Cu4SSeTe2 (space group P3m1)
functional: DFT (r2SCAN)
wavenumber of the lowest-lying optical phonon at the Brillouin zone centre (negative if imaginary): 34.22 cm^-1

Pt7Ag (space group Fm-3m)
functional: DFT (PBEsol)
wavenumber of the lowest-lying optical phonon at the Brillouin zone centre (negative if imaginary): 90.36 cm^-1

Ni6AgSb (space group P-6m2)
functional: DFT (PBEsol)
wavenumber of the lowest-lying optical phonon at the Brillouin zone centre (negative if imaginary): 92.37 cm^-1

Ca2Pt3Au (space group R-3m)
functional: PET-OMat-S (machine-learned potential)
wavenumber of the lowest-lying optical phonon at the Brillouin zone centre (negative if imaginary): 54.90 cm^-1

MgHgTe2 (space group I-42d)
functional: PBEsol+D3(BJ)
wavenumber of the lowest-lying optical phonon at the Brillouin zone centre (negative if imaginary): 17.62 cm^-1

CaPd2GeSi (space group P4/nmm)
functional: DFT (PBEsol)
wavenumber of the lowest-lying optical phonon at the Brillouin zone centre (negative if imaginary): 63.12 cm^-1

PdCoO2 delafossite
functional: DFT (PBEsol)
wavenumber of the lowest-lying optical phonon at the Brillouin zone centre (negative if imaginary): 161.2 cm^-1
phonon-limited basal-plane resistivity at room temperature: 2.985 micro-ohm cm
e-ph resistivity at room temperature (I ∥ c): 447.6 micro-ohm cm
λ: 0.053
average distance an electron travels between collisions at room temperature: 48.15 nm
measured: resistivity = 3.65 μΩ cm (in the basal plane, 300 K, four top contacts), resistivity = 2100 μΩ cm (delafossite, along c, 298 K)

CaLaAuIn (space group F-43m)
functional: DFT (PBEsol)
wavenumber of the lowest-lying optical phonon at the Brillouin zone centre (negative if imaginary): 44.90 cm^-1
λ: 0.963
average distance an electron travels between collisions at room temperature: 3.077 nm

WMoO6 (space group R3m), -1% uniaxial strain parallel to [0001]
functional: DFT (PBEsol)
wavenumber of the lowest-lying optical phonon at the Brillouin zone centre (negative if imaginary): -42.28 cm^-1

Ir2Si (space group Fm-3m)
functional: DFT (PBEsol)
wavenumber of the lowest-lying optical phonon at the Brillouin zone centre (negative if imaginary): 160.7 cm^-1

Si5C (space group P3m1), 6 GPa
functional: hybrid DFT (HSE06)
wavenumber of the lowest-lying optical phonon at the Brillouin zone centre (negative if imaginary): 98.95 cm^-1

MnFe2Si (space group Fm-3m), -1.6% biaxial strain in the (110) plane
functional: PET-OMat-S (machine-learned potential)
wavenumber of the lowest-lying optical phonon at the Brillouin zone centre (negative if imaginary): 271.9 cm^-1

Mg2ZnC3N6 (space group C2/m), 16 GPa
functional: DFT (PBEsol)
wavenumber of the lowest-lying optical phonon at the Brillouin zone centre (negative if imaginary): 153.6 cm^-1
one-third of the trace of the high-frequency dielectric tensor: 4.212
isotropically averaged refractive index n(λ → ∞): 2.052

Ga4NPAs2 (space group Pm)
functional: MACE-MPA-0 (machine-learned potential)
wavenumber of the lowest-lying optical phonon at the Brillouin zone centre (negative if imaginary): 68.90 cm^-1

Sr2ScRuO6 (space group Fm-3m)
functional: MACE-MPA-0 (machine-learned potential)
remark: not the ground state
wavenumber of the lowest-lying optical phonon at the Brillouin zone centre (negative if imaginary): -123.6 cm^-1

GaTe (gallium(II) telluride) (space group R-3m)
functional: r²SCAN+D3(BJ)
wavenumber of the lowest-lying optical phonon at the Brillouin zone centre (negative if imaginary): 48.73 cm^-1